Computed values

When wurtzite CdSe (P6_3mc) (-1.5% (11-20) biaxial strain) is calculated with vdW-DF2 (remark: doubtful: the gap is so narrow that the bands may be crossed or inverted), the computed minimum direct energy gap is 0.083 eV. In the lab, unstrained CdSe (P63mc) shows a band gap of 1.74 eV (300 K). When triclinic Pt2Cu (P-1) is calculated with r²SCAN+SOC, the density of states N(E) averaged over approximately E_F ± 0.4 eV is 0.803 states/eV per atom. When alpha-ZrCr2 is calculated with PBEsol, the total magnetic moment per atom is 0.0 μ_B/atom. We ran r²SCAN+rVV10 on tetragonal BiOI and found that its root-mean-square displacement of Bi along one axis at 298 K is 0.102 Å, its root-mean-square displacement of O along one axis at 298 K is 0.096 Å and its root-mean-square displacement of I along one axis at 298 K is 0.112 Å. When monoclinic ZnBe2Te3 (Cc) is calculated with r²SCAN, the Frohlich constant for electrons is 0.360, the stabilisation energy of the electron polaron is 14 meV, the Fröhlich electron-phonon coupling parameter for holes is 0.393, the polaron binding energy for holes is 15 meV and the ⟨ħω_LO⟩ is 38 meV. When a film of BaNbO3 (100) [Pm-3m] on Ag (100) [Fm-3m] is calculated with r²SCAN+rVV10, the work of separation W_sep is 1.29 J/m², the closest atomic contact across the interface is 2.52 Å and the contact potential difference Φ(BaNbO3) − Φ(Ag) is -1.83 eV. When ScPdPtAu (I-4m2) is calculated with r²SCAN, the absolute value of the nuclear quadrupole coupling constant of palladium is 139 MHz and the highest-frequency Pd NQR line is 41.8 MHz. When rhombohedral Ba4Ru3OsO12 (R-3m) is calculated with r²SCAN, the D(E_F) with spin-orbit interaction is 0.31 per eV per atom. When tetragonal Ti4NbPd3 (P4/mmm) is calculated with r²SCAN, the total magnetic moment per atom is 0.0 μ_B/atom. When WCr2Rh9 (R3m) is calculated with r²SCAN, the mean W Bader volume is 12.9 Å³, the mean Cr Bader volume is 9.7 Å³ and the mean Rh Bader volume is 14.7 Å³. When a V_Hf× center in tetragonal HfPt6Ag (P4/mmm) (32-atom simulation cell, with respect to the elemental phases) is calculated with rMS-RPBEl (remark: doubtful: it includes the strain energy of another functional's geometry), the ΔE_f is 6.2 eV. When a V_O× center in triclinic BaZnP2O7 (P-1) (2i site at (0.22, 0.52, 0.75), O-rich conditions) is calculated with r²SCAN, the unrelaxed E_form is 4.71 eV and the change in net magnetic moment is 0.0 μ_B. When the (101) surface of LaMnOSe2 (C2/m) (ending in O over Se) is calculated with r²SCAN, the vertical relaxation of surface oxygen (negative towards the centre of the slab) is -0.39 Å. When tetragonal Nb3Au2 (I4/mmm) (600 K) is calculated with r²SCAN, the third- to second-order force ratio F_3/F_2 in percent at classical thermal displacements is 19, the % of heat-carrying phonon scattering from 4ph processes is 12 and the wave-like tunneling share of κ_L in percent is 4. When kröhnkite-type Na2Fe(SO4)2·2H2O is calculated with r²SCAN+U, the slope of E_g versus pressure is -3.3 meV/GPa, the computed band gap volume deformation potential is 0.15 eV, the computed logarithmic volume derivative of the minimum direct bandgap is 0.17 eV, the d(log moment)/d(log volume) is 0.00 and the bulk modulus −V(∂P/∂V) is 45.6 GPa. When monoclinic KHS (P2_1/m) (-1.2% (001) biaxial strain) is calculated with PET-OMAD-S (machine-learned potential), the volume per atom is 22 Å³ per atom. We ran r²SCAN, against HSE06's band edges on a Li_Mg center in tetragonal ordered Mg0.5Zn0.5Te (I-42d) and found that its dopant acceptor level above the VBM is 0.33 eV and its ionization energy of the deepest defect level, measured from the nearer band edge is 0.33 eV. When the (11-1) surface plane of monoclinic Ca4IrGa (C2/c) (Ca termination above Ca and Ir) is calculated with r²SCAN, the workfunction is 2.8 eV. We ran r²SCAN on MgZrAu6 (C2/m) and found that its mean Mg Bader volume is 5.7 Å³, its mean Zr Bader volume is 12.9 Å³ and its mean Au Bader volume is 20.7 Å³. We ran PBEsol on monoclinic Y2ScGaN4 (C2/m) (fixed Y2ScInN4 cell) and found that its computed minimum direct energy gap is 1.318 eV. When hexagonal Fe3GaSn2 (P6/mmm) is calculated with r²SCAN, the real part of the dielectric function at 633 nm is 10 and the ε″(633 nm) is 23. We ran r²SCAN on hexagonal CaBi4Si3O13 (P6_3) and found that its upper limit of the phonon spectrum is 1022 cm^-1, its DOS-weighted average phonon frequency ω_av is 381 cm^-1, its Θ_D from the first moment of the phonon DOS is 730 K, its largest phonon band gap is 255 cm^-1, its ZPE is 70.8 meV atom⁻¹ and its constant-volume specific heat capacity at 298 K is 0.332 J g⁻¹ K⁻¹. When LaPdPt2Al2 (P-3m1) is calculated with r²SCAN, the worst-axis ρ_0λ is 22.5 ×10⁻¹⁶ Ω m². We ran r²SCAN+U on triclinic ZnFe7O12 (P-1) and found that its compression modulus is 203 GPa. We ran PET-OMat-S (machine-learned potential) on orthorhombic Ta2NbV3Mn6 (Cmmm) (+3% (010) biaxial strain) and found that its lowest optical phonon frequency at Γ (imaginary shown as negative) is 103.7 cm^-1. When kesterite Cu2ZnGeS4 (I-4) is calculated with HSE06, the computed energy band gap is 2.0 eV. Measurements on it find a band gap of 2.11 eV (10 K, optical transmission). When cubic HfAuIn (F-43m) is calculated with r²SCAN, the Frohlich constant for electrons is 0.126, the stabilisation energy of the electron polaron is 2.5 meV, the effective mass of the electron polaron is 0.38 m_e, the Fröhlich electron-phonon coupling parameter for holes is 0.226, the polaron binding energy for holes is 4.5 meV and the ⟨ħω_LO⟩ is 20 meV. When rhombohedral KNbO3 (R3m) (+2.4% biaxial strain in the (11-20) plane) is calculated with r²SCAN, the ΔE vs. the undeformed cell is 10.05 meV atom⁻¹ and the direction-averaged in-plane stress σ_ip (positive for tension) is 5.199 GPa. We ran r²SCAN with HSE06 band edges on an O_i center in B-Ta2O5 (C2/c) (under the most favorable growth conditions for the defect) and found that its defect formation energy of the +2 charge state for E_F at the valence band edge is 0.37 eV, its defect formation energy of the +1 charge state for E_F at the valence band edge is 1.83 eV, its defect formation energy of the 0 charge state for E_F at the valence band edge is 3.00 eV, its defect formation energy of the -1 charge state for E_F at the valence band edge is 5.81 eV and its defect formation energy of the -2 charge state for E_F at the valence band edge is 8.19 eV. We ran r²SCAN on Cs2NbVS5 (Cm) (remark: the magnetic order is undecided) and found that its total magnetic moment per atom is 0.2 μ_B/atom. When monoclinic V2IrGe (P2_1/m) is calculated with r²SCAN, the electric field gradient V_zz at Ge is 3.33 ×10²¹ V/m², the asymmetry parameter of the electric field gradient at Ge is 0.27, the absolute value of the nuclear quadrupole coupling constant of germanium is 15.8 MHz and the highest-frequency Ge NQR line is 2.61 MHz. When tetragonal Cu2FeGeS4 (I-42m) (600 K) is calculated with r²SCAN, the lattice contribution to the thermal conductivity parallel to a is 4.2 W/(m·K), the κ_lat (b axis) is 4.2 W/(m·K) and the lattice thermal conductivity along the c axis is 4.0 W/(m·K).